[lab-measured] KNi2Se2 (ThCr2Si2-type tetragonal, I4/mmm, Z = 2, 15 K, neutron powder diffraction): volume of the conventional unit cell = 201.8 Å³
[lab-measured] UO2 (fcc, Fm-3m, Z = 4, 298 K): volume of the conventional unit cell = 163.6 Å³
[lab-measured] ScC6O6 (R-3c, hexagonal axes, 312 atoms per cell, 296 K, diffraction): volume of the conventional unit cell = 4141 Å³
[lab-measured] Yb3SnO (Pm-3m, 5 atoms per cell, diffraction): volume of the conventional unit cell = 113.2 Å³